Simulation summary

HfNiAs (No. 194)
functional: PBEsol+DMFT
Sommerfeld coefficient: 5.226 mJ/(mol K²)

PtNiCu3 (No. 44)
functional: PBEsol+DMFT
Sommerfeld coefficient: 10.535 mJ/(mol K²)

Mn2P (No. 140), +1.2% shear strain between [001] and [110]
functional: PBEsol+DMFT
Sommerfeld coefficient: 14.979 mJ/(mol K²)
lab value: unstrained Mn2P (P-62m): Sommerfeld coefficient 23.7 mJ/(mol K²) (by adiabatic calorimetry)

LaRhGeO (No. 129), (100) face, 10.3 Å film
functional: PBEsol+DMFT
Sommerfeld coefficient: 2.484 mJ/(mol K²)

Al2Rh (Pmmm)
functional: PBEsol+DMFT
Sommerfeld coefficient: 1.971 mJ/(mol K²)

CuNiO2 (No. 166)
functional: PBEsol+DMFT
Sommerfeld coefficient: 36.972 mJ/(mol K²)

ZrPd3 (No. 139), (100) face, 5.9 Å film
functional: PBEsol+DMFT
Sommerfeld coefficient: 5.456 mJ/(mol K²)

MoMnAs (No. 216), (110) face, 7.9 Å film
functional: PBEsol+DMFT
Sommerfeld coefficient: 13.086 mJ/(mol K²)

Rh2PdZn3 (No. 123), +1% biaxial strain in the (100) plane, other dimensions held
functional: PBEsol+DMFT
Sommerfeld coefficient: 5.958 mJ/(mol K²)

V4Nb2MoWTe16 (Amm2)
functional: PBEsol+DMFT
Sommerfeld coefficient: 112.42 mJ/(mol K²)

CrIrCo2 (No. 63), (001) face, 8.0 Å film
functional: PBEsol+DMFT
Sommerfeld coefficient: 26.572 mJ/(mol K²)

IrNi6Ag (No. 123)
functional: PBEsol+DMFT
Sommerfeld coefficient: 47.536 mJ/(mol K²)

Co2Ir3Al4 (No. 47)
functional: PBEsol+DMFT
Sommerfeld coefficient: 128.07 mJ/(mol K²)

Mo6Co7 mu phase, at 3 GPa
functional: PBEsol+DMFT
Sommerfeld coefficient: 54.90 mJ/(mol K²)

YVIr2Al (I-4m2)
functional: PBEsol+DMFT
Sommerfeld coefficient: 20.260 mJ/(mol K²)

ReNi2Pd2Cu3 (No. 99)
functional: PBEsol+DMFT
Sommerfeld coefficient: 26.056 mJ/(mol K²)